DFT results

r2SCAN fit to orders, Monte Carlo gives K2HgPdF6 (space group P21/c) (transition: Néel) a Néel point from a spin-model fit to magnetic orders of 39 K.

r2SCAN+U fit to orders, Monte Carlo gives BaMnO2 (space group C2/c) (transition: Néel) a Néel point from a spin-model fit to magnetic orders of 294 K.

r2SCAN+rVV10 fit to orders, Monte Carlo predicts that Li3MnPS (space group P4/nmm, No. 129) (transition: Néel) has a Néel point from a spin-model fit to magnetic orders of 514 K.

r2SCAN+U+rVV10 fit to orders, Monte Carlo gives cesium cobalt oxide (CsCoO2) (space group I-42d, No. 122) a Néel point from a spin-model fit to magnetic orders of 728 K. In the lab, CsCoO2 (Cmce) shows a Néel temperature of 423.7 K (by muon-spin relaxation).

r2SCAN+U fit to orders, Monte Carlo gives rubidium iron fluoride (RbFeF4) (space group P4/mmm, No. 123) a Néel point from a spin-model fit to magnetic orders of 227 K. Experiment gives RbFeF4 (phase not stated) a Néel temperature of 133.4 K.

r2SCAN fit to orders, Monte Carlo predicts that potassium ruthenium oxide (KRuO3) (space group R-3, No. 148) (transition: Néel) has a Néel point from a spin-model fit to magnetic orders of 363 K.

r2SCAN+U+rVV10 fit to orders, Monte Carlo gives potassium nickel chloride (KNiCl3) (space group Pm-3m, No. 221) a Néel point from a spin-model fit to magnetic orders of 377 K.

r2SCAN+U fit to orders, Monte Carlo predicts that cobalt titanium oxide (CoTiO3) (space group R3c, No. 161) (transition: Néel) has a Néel point from a spin-model fit to magnetic orders of 30 K. Experimentally, CoTiO3 (rhombohedral, corundum-related) has a Néel temperature of 38 K.

r2SCAN+U+rVV10 fit to orders, Monte Carlo gives cobalt chromium bromide (Co2CrBr6) (space group Pnnm, No. 58) (transition: Néel) a Néel point from a spin-model fit to magnetic orders of 103 K.

r2SCAN fit to orders, Monte Carlo predicts that La2Mn2O2S3 (space group I-4m2, No. 119) (transition: Néel) has a Néel point from a spin-model fit to magnetic orders of 177 K.

r2SCAN fit to orders, Monte Carlo predicts that rubidium manganese copper phosphide (Rb3Mn4CuP4) (space group I4/mmm, No. 139) (transition: Néel) has a Néel point from a spin-model fit to magnetic orders of 555 K.